Calculated properties

RuPtAgAl (F-43m), neutral Al-on-Ag antisite, 32-atom cell
functional: r²SCAN
density of states within about 0.4 eV of the Fermi energy: 0.707 states/eV per atom

Zr4InGa (C2/m)
functional: optB88-vdW
heat of formation: -0.29 eV/atom

Sr<sub>4</sub>SbAs<sub>2</sub> (I-42d)
functional: r2SCAN+rVV10
mean atomic volume: 31.6 Å3/atom

Bi<sub>2</sub>Ti<sub>2</sub>SrO (P4/mmm)
functional: r²SCAN
net magnetization: 0.00 μB per atom

Be<sub>3</sub>TeSe<sub>2</sub> (Imm2)
functional: r2SCAN+rVV10
heat of formation: -0.75 eV/atom

Mo<sub>6</sub>MgTe<sub>6</sub> (C2/m)
functional: r2SCAN+rVV10
G: 20.0 GPa
Young's modulus E: 51.0 GPa
Poisson's coefficient ν: 0.27
ρ: 6.91 g cm⁻³
hydrostatic bulk modulus: 29.0 GPa
universal anisotropic index: 6.1

CaB<sub>2</sub>O<sub>4</sub> (calcium metaborate) (Cccm)
functional: B3LYP
mean atomic volume: 9.9 Å3/atom
lab value: CaB2O4 (Pccn): volume 10.35 Å³/atom (diffraction)

SrBiSbO6 (P-31c)
functional: r²SCAN
energy above hull (E<sub>hull</sub>): 14 meV/atom
cohesion energy: 4.41 eV/atom
ρ: 6.21 g cm⁻³
SOC-corrected formation energy: -1.728 eV/atom

PdRhLaP<sub>2</sub> (P4/nmm)
functional: r²SCAN
bandwidth of hyperbolic dispersion: 0.00 eV
mean imaginary dielectric constant ε₂ due to interband transitions at wavelengths of 800 to 2500 nm: 25

KNO<sub>2</sub> (potassium nitrite) (Cm)
functional: r²SCAN
static dielectric constant κ: 4.3
lab value: KNO2 (phase not stated): static permittivity 25 (305 K)

LiBO<sub>2</sub> (lithium metaborate) (Pna2<sub>1</sub>), temperature: 80
functional: Boltzmann equation in r2SCAN
r2SCAN BTE lattice thermal conductivity at 80 K, averaged over x, y and z: 725.73 W/(m·K)
minimum principal component of κ<sub>ph</sub>(80 K) from the BTE at the r²SCAN level: 630.92 W/(m·K)
κ<sub>ph</sub> anisotropy ratio (max/min, 80 K, r2SCAN-BTE): 1.26
average relative linewidth ⟨Γ/ω⟩ at 80 K from the r2SCAN phonon Boltzmann equation: 0.00 %
relative coherence contribution to the lattice thermal conductivity at 80 K (BTE, r2SCAN): 0.00 %

ZnV<sub>2</sub>O<sub>6</sub> (zinc metavanadate) (Pbcn)
functional: r²SCAN
highest LO frequency of the IR-active modes: 928 1/cm